GGA-PBEsol gives In2ScN3 in P-3m1 a volume per atom of 12.1 Å^3/atom.

GGA-PBEsol predicts that rhombohedral ordered In0.5Al0.5N in R3m, no. 160 (+1.5% equibiaxial strain in (0001)) has a volume per atom of 13.2 Å^3/atom.

PET-OMAD-S (machine-learned potential) predicts that wurtzite ZnS in P63mc (+0.5% uniaxial strain along [0001]) has a volume per atom of 19.3 Å^3/atom. In experiments on unstrained ZnS (P63mc), the volume is 19.81 Å³/atom (diffraction).

r²SCAN predicts that V2BS in P63/mmc has a volume per atom of 11.5 Å^3/atom.

HSE06+D3 gives orthorhombic UTiO5 in Pbcm, no. 57 a volume per atom of 12.9 Å^3/atom.

DFT-LDA predicts that tetragonal NaMgAs in P4/nmm, no. 129 has a volume per atom of 21.8 Å^3/atom. As measured, it has a volume of 23.18 Å³/atom (diffraction).

r2SCAN+rVV10 predicts that monoclinic KGeBrF2 in P21, no. 4 has a volume per atom of 24.3 Å^3/atom.

r2SCAN+rVV10 gives rhombohedral HSi2O3Cl in R3, no. 146 a volume per atom of 16.8 Å^3/atom.

r²SCAN predicts that cubic ZrP in Fm-3m, no. 225 has a volume per atom of 18.5 Å^3/atom. Measurements on it find a volume of 18.30 Å³/atom (diffraction).

GGA-PBEsol gives hexagonal LiTaO3 in P6322, no. 182 a volume per atom of 9.8 Å^3/atom. In the lab, LiTaO3 (R3c) shows a volume of 10.57 Å³/atom (293 K, diffraction).

Stillinger-Weber (force field) gives zinc-blende ZnSe in F-43m (-0.5% biaxial strain in the (001) plane) a volume per atom of 22.7 Å^3/atom. When unstrained ZnSe (F-43m) is measured, the volume is 22.55 Å³/atom (diffraction).

r²SCAN predicts that cubic K3Bi in Fm-3m, no. 225 has a volume per atom of 39.9 Å^3/atom. Experimentally, K3Bi (P63/mmc) has a volume of 45.17 Å³/atom (diffraction).

r²SCAN predicts that hexagonal ZrW2 in P63/mmc, no. 194 (non-spin-polarized) has a volume per atom of 18.5 Å^3/atom. Experimentally, ZrW2 (Fd-3m) has a volume of 18.40 Å³/atom (diffraction).

r2SCAN+rVV10 predicts that K2CeAg2S4 in C2/m has a volume per atom of 24.0 Å^3/atom.

rSCAN gives tetragonal HfSiC2 in P-4m2, no. 115 a volume per atom of 13.1 Å^3/atom.

r²SCAN predicts that rock-salt YBi in Fm-3m, no. 225 has a volume per atom of 31.6 Å^3/atom.

PET-OMat-S (machine-learned potential) predicts that cubic CoW2 in Fm-3m, no. 225 has a volume per atom of 15.9 Å^3/atom.

r2SCAN+rVV10 predicts that tetragonal BaPbF4 in P4/nmm, no. 129 has a volume per atom of 17.0 Å^3/atom.

r2SCAN+rVV10 predicts that monoclinic MoO3·H2O in C2, no. 5 has a volume per atom of 10.4 Å^3/atom.

r²SCAN predicts that CoVO4 in Cmmm has a volume per atom of 9.0 Å^3/atom.

GGA-PBEsol predicts that monoclinic Ga3P2Sb in P2/m, no. 10 has a volume per atom of 18.8 Å^3/atom.

r2SCAN+U gives monoclinic Ca3Mn2O5 in C2/m, no. 12 a volume per atom of 12.6 Å^3/atom.

r2SCAN+rVV10 gives γ-CuBr in F-43m a volume per atom of 22.2 Å^3/atom. When it is measured, the volume is 23.09 Å³/atom (diffraction).

DFT-LDA predicts that hexagonal CaCu5 in P6/mmm, no. 191 has a volume per atom of 14.0 Å^3/atom.

r²SCAN predicts that rhombohedral BaCO3 in R3m, no. 160 has a volume per atom of 15.0 Å^3/atom. In the lab, BaCO3 (Pnma) shows a volume of 15.19 Å³/atom (diffraction).

r2SCAN+rVV10 predicts that tetragonal TlAlCl4 in I41/a, no. 88 has a volume per atom of 28.3 Å^3/atom.

GGA-PBE predicts that orthorhombic Rb2PtP2 in Cmcm, no. 63 has a volume per atom of 30.0 Å^3/atom.

r²SCAN gives orthorhombic Pd3Te2 in Cmcm, no. 63 a volume per atom of 19.8 Å^3/atom.

GGA-PBEsol gives AlB2-type NbB2 in P6/mmm (at 6 GPa) a volume per atom of 8.9 Å^3/atom.

r2SCAN+rVV10 predicts that CsAu2Bi in I41/amd has a volume per atom of 38.5 Å^3/atom.

r2SCAN+rVV10 predicts that AgNdSe2 in P-421m has a volume per atom of 26.2 Å^3/atom.

MACE-MPA-0 (machine-learned potential) predicts that zinc-blende BeSe (under uniaxial strain of +2.4% in the [110] direction) has a volume per atom of 18.0 Å^3/atom.